Computed values

According to evGW0 from r2SCAN, dimercury oxide (C2/c, No. 15) has a least direct gap by evGW0 of 1.94 eV.

At the r2SCAN level, Ga₂MnKAs (P4/nmm, No. 129) shows a volume of 21.5 Å³ per atom.

According to PBEsol, InNa₇S₃ (I4/mmm, No. 139) (wavelength: 633, thickness: 10) has a redness a* of 23, a yellowness b* of -10, a chroma C* of 25, a share of sunlight that a flat surface absorbs of 60 %, a transmittance of daylight through a film 10 nm thick of 81 % and a width of the hyperbolic range of photon energy of 1.56 eV.

At the r2SCAN level, ordered K₀.₅Na₀.₅NbO₃ (R3, No. 146) shows an electronic permittivity by r2SCAN of 4.91. Measurements on K0.5Na0.5NbO3 (alloy, Amm2) find an electronic permittivity of 4.8 (99% dense, 295 K, oscillator fit to infrared reflectivity and THz spectra).

According to PBE, TaTiSi₂ (P4/mmm, No. 123) (remark: doubtful) has a mean Fermi velocity of 4.567 10⁵ m/s.

According to r2SCAN, Li₉C₄N₁₁ (I4̄, No. 82) has a formation energy of -0.63 eV per atom.

According to PBE, a 2D form of ordered Sn₀.₅Ge₀.₅Te₀.₅Se₁.₅ has a formation energy of -0.16 eV per atom.

According to PET-OMAD-S (machine-learned potential), L12 ScAl3 (Pm-3m) (at 15 GPa) has a longitudinal speed of sound in a polycrystal of 8.768 km/s, a transverse speed of sound in a polycrystal of 5.236 km/s and an elastic Debye temperature of 704.2 K.

According to r2SCAN+D4, Cd₂SeCl₂ (P3̄m1, No. 164) has a volume of 24.2 Å³ per atom.

At the DD-r2SCANH with spin-orbit coupling level, La₂LiSbO₆ (R3̄, No. 148) shows a computed band gap of 7.20 eV.

According to r2SCAN, Bi₂OsHf₆ (P6̄2m, No. 189) has a Fermi velocity of 4.03 10⁵ m/s.

According to PBEsol, CdTi (P4/nmm, No. 129) (+3% biaxial strain in the (001) plane) has a resistivity times mean free path, ρλ (in the basal plane) of 13.84 10⁻¹⁶ Ω m², a resistivity times mean free path, ρλ (along c) of 14.20 10⁻¹⁶ Ω m² and a mean in-plane stress, positive in tension of 3.418 GPa.

At the PET-MAD-S 1.6+D3(BJ) (machine-learned potential) level, a 2D form of ordered MoS₁.₅Se₀.₅ (P2₁/m, No. 11) (3 layers) shows a cleavage energy of 0.47 J/m².

At the r2SCAN level, ordered MnCo₂Sb₀.₅As₀.₅ (P4/mmm, No. 123) shows a density of 8.96 g/cm³, an energy above competing phases of 40 meV/atom, a cohesive energy of 4.01 eV/atom and a states at Fermi level of 0.22 per eV per atom.

At the PBEsol level, CuPN2 (I-42d) (temperature: 300) shows a lattice thermal conductivity in its best direction at 300 K by the Boltzmann equation in PBEsol of 17.14 W/(m K), a lattice thermal conductivity in its worst direction at 300 K by the Boltzmann equation in PBEsol of 13.53 W/(m K), a ratio of the best direction's lattice thermal conductivity to the worst's at 300 K by the Boltzmann equation in PBEsol of 1.27, a mean lattice thermal conductivity with one isotope of each element at 300 K by the Boltzmann equation in PBEsol of 14.79 W/(m K), a mean width of the phonons, as a share of their frequency, at 300 K by the Boltzmann equation in PBEsol of 2.3 % and a free path beyond which half of the heat is carried at 300 K by the Boltzmann equation in PBEsol of 259.4 nm.

At the r2SCAN level, calcium imide (R3m, No. 160) shows a volume of 11.2 Å³ per atom.